Computed values

When perovskite KNiF3 (space group Pm-3m, no. 221) is calculated with revPBE+D3, the elastic stiffness constant C33 is 136 GPa, the elastic stiffness constant C44 is 33.9 GPa and the elastic stiffness constant C66 is 33.9 GPa.
When rutile ZnF2 (space group P42/mnm) is calculated with BEEF-vdW, the elastic stiffness constant C33 is 168 GPa, the elastic stiffness constant C44 is 31.5 GPa and the elastic stiffness constant C66 is 69.1 GPa. Measurements on it find a C33 of 192.2 GPa, a C44 of 39.5 GPa and a C66 of 80.7 GPa.
We ran DFT (PBEsol) on rhombohedral CdGeCl6 (space group R-3, no. 148) (in the CdSnCl6 lattice) and found that its elastic stiffness constant C33 is 47.94 GPa, its elastic stiffness constant C44 is 13.75 GPa, its isotropic Poisson ratio (VRH) is 0.208, its longitudinal wave velocity of the polycrystalline aggregate is 3.143 km s⁻¹, its S-wave velocity of the polycrystalline material is 1.908 km s⁻¹ and its elastic-constant Debye temperature TD is 216.7 K.
When ilmenite MgTiO3 is calculated with rVV10, the elastic stiffness constant C33 is 258 GPa, the elastic stiffness constant C44 is 75.8 GPa and the elastic stiffness constant C66 is 91.5 GPa.
When cubic Y2O3 (space group Ia-3, no. 206) is calculated with r2SCAN0, the elastic stiffness constant C33 is 233 GPa, the elastic stiffness constant C44 is 79.2 GPa and the elastic stiffness constant C66 is 79.2 GPa. Measurements on it find a C44 of 67 GPa (cubic, single crystal, 298 K).
When diopside (CaMgSi2O6) (space group C2/c, no. 15) is calculated with DFT (PBE), the elastic stiffness constant C33 is 250 GPa, the elastic stiffness constant C44 is 72.9 GPa and the elastic stiffness constant C66 is 62.2 GPa.
When hexagonal close-packed Lu is calculated with DFT (PBEsol), the elastic stiffness constant C33 is 103 GPa, the elastic stiffness constant C44 is 34.3 GPa and the elastic stiffness constant C66 is 35.0 GPa. Experiment gives it a C33 of 80.9 GPa (single crystal), a C44 of 26.8 GPa (single crystal) and a C66 of 29.12 GPa (hcp, single crystal, 77.2 K).
We ran HSEsol on trigonal Ti2TaAlC2 (space group P-3m1, no. 164) and found that its elastic stiffness constant C33 is 364.9 GPa, its elastic stiffness constant C44 is 160.4 GPa and its isotropic Poisson ratio (VRH) is 0.189.
We ran r2SCAN+D3 on L12 Cu3Au (space group Pm-3m, no. 221) and found that its elastic stiffness constant C33 is 217 GPa, its elastic stiffness constant C44 is 82.9 GPa and its elastic stiffness constant C66 is 82.9 GPa. In the lab, it shows a C44 of 66.3 GPa (fcc, single crystal, ordered).
We ran DFT (PBEsol) on tetragonal Sc2TiNbGe2 (space group P-4m2, no. 115) and found that its elastic stiffness constant C33 is 235.6 GPa, its elastic stiffness constant C44 is 65.34 GPa and its isotropic Poisson ratio (VRH) is 0.322.
We ran DFT (PBEsol) on tetragonal Co2TiSi2 (space group I4/mmm, no. 139) and found that its elastic stiffness constant C33 is 361.3 GPa, its elastic stiffness constant C44 is 89.54 GPa, its isotropic Poisson ratio (VRH) is 0.286, its longitudinal wave velocity of the polycrystalline aggregate is 7.431 km s⁻¹, its S-wave velocity of the polycrystalline material is 4.069 km s⁻¹ and its elastic-constant Debye temperature TD is 582.6 K.
We ran HSEsol on scheelite-type PbWO4 (space group I41/a) and found that its elastic stiffness constant C33 is 102 GPa, its elastic stiffness constant C44 is 25.2 GPa and its elastic stiffness constant C66 is 42.9 GPa.
We ran HSE06 hybrid DFT on tetragonal FeRh2Ga3 (space group P4/mmm, no. 123) and found that its elastic stiffness constant C33 is 359.9 GPa, its elastic stiffness constant C44 is 104.1 GPa, its isotropic Poisson ratio (VRH) is 0.285, its longitudinal wave velocity of the polycrystalline aggregate is 5.897 km s⁻¹, its S-wave velocity of the polycrystalline material is 3.232 km s⁻¹ and its elastic-constant Debye temperature TD is 458.3 K.
We ran r2SCAN+rVV10 on cubic Na (space group Im-3m, no. 229) and found that its elastic stiffness constant C33 is 9.0 GPa, its elastic stiffness constant C44 is 6.5 GPa and its elastic stiffness constant C66 is 6.5 GPa. When it is measured, the C44 is 4.19 GPa (single crystal, 299 K, adiabatic).
When tetragonal Ca3CuSn2 (space group P4/mmm, no. 123) is calculated with DFT (PBEsol), the elastic stiffness constant C33 is 79.33 GPa, the elastic stiffness constant C44 is 31.97 GPa, the orientationally averaged unscreened plasma frequency is 5.317 eV, the free-carrier plasma energy in the ab plane is 6.079 eV, the c-axis Drude plasma frequency is 3.303 eV and the ⟨ρλ⟩ (orientational average) is 14.48 10⁻¹⁶ Ω m².
When cubic spinel Ge3N4 is calculated with r2SCAN meta-GGA, the elastic stiffness constant C33 is 404 GPa, the elastic stiffness constant C44 is 244 GPa and the elastic stiffness constant C66 is 244 GPa.
When NaClO3 (space group P213) is calculated with LAK, the elastic stiffness constant C33 is 74.0 GPa, the elastic stiffness constant C44 is 15.3 GPa and the elastic stiffness constant C66 is 15.3 GPa. When it is measured, the C44 is 11.6 GPa (cubic, single crystal, 298 K).
We ran r2SCAN meta-GGA on tetragonal Pd5Cu3 (space group I4mm, no. 107) and found that its elastic stiffness constant C33 is 205.9 GPa, its elastic stiffness constant C44 is 85.04 GPa, its isotropic Poisson ratio (VRH) is 0.358 and its longitudinal wave velocity of the polycrystalline aggregate is 4.775 km s⁻¹.
We ran HSEsol on delta′-LiAl3 (space group Pm-3m) and found that its elastic stiffness constant C33 is 151 GPa, its elastic stiffness constant C44 is 41.4 GPa and its elastic stiffness constant C66 is 41.4 GPa.
We ran DFT (PBEsol) on tetragonal Hf2AgZn2 (space group P4/mbm, no. 127) and found that its elastic stiffness constant C33 is 154.1 GPa, its elastic stiffness constant C44 is 96.88 GPa, its isotropic Poisson ratio (VRH) is 0.296, its longitudinal wave velocity of the polycrystalline aggregate is 4.283 km s⁻¹, its S-wave velocity of the polycrystalline material is 2.304 km s⁻¹ and its elastic-constant Debye temperature TD is 295.7 K.
When cubic perovskite KZnF3 is calculated with vdW-DF3-opt2, the elastic stiffness constant C33 is 136 GPa, the elastic stiffness constant C44 is 33.9 GPa and the elastic stiffness constant C66 is 33.9 GPa. As measured, it has a C44 of 38.1 GPa.
When tetragonal SnGeSi4N8 (space group I-4, no. 82) is calculated with HSE06 hybrid DFT, the elastic stiffness constant C33 is 309.0 GPa, the elastic stiffness constant C44 is 175.1 GPa, the isotropic Poisson ratio (VRH) is 0.278, the empirical-model Hv is 18.90 GPa, the longitudinal wave velocity of the polycrystalline aggregate is 9.350 km s⁻¹ and the S-wave velocity of the polycrystalline material is 5.181 km s⁻¹.
When γ-CuI is calculated with rev-vdW-DF2, the elastic stiffness constant C33 is 53.3 GPa, the elastic stiffness constant C44 is 20.6 GPa and the elastic stiffness constant C66 is 20.6 GPa. Experimentally, it has a C44 of 18.2 GPa (sphalerite).
When ScRuIn5 (space group P4/mmm) is calculated with HSE06 hybrid DFT, the elastic stiffness constant C33 is 122.3 GPa, the elastic stiffness constant C44 is 44.14 GPa, the isotropic Poisson ratio (VRH) is 0.293, the longitudinal wave velocity of the polycrystalline aggregate is 4.175 km s⁻¹, the S-wave velocity of the polycrystalline material is 2.260 km s⁻¹ and the elastic-constant Debye temperature TD is 268.7 K.